inverse Heusler Mn2CoGe in F-43m by DFT (PBE) -> largest local moment 2.72 μB, μ_0M_s 0.74 T, abs(P(EF)) 100 %, E(lowest non-FM order) − E(FM) 16 meV per magnetic atom [observed: saturation moment per atom = 0.7475 μB (polycrystal, 5 K, SQUID)]
As4Eu2IrRu3 in C222 by r2SCAN meta-GGA -> largest local moment 6.86 μB, μ_0M_s 0.85 T, abs(P(EF)) 37 %, E(lowest non-FM order) − E(FM) 10 meV per magnetic atom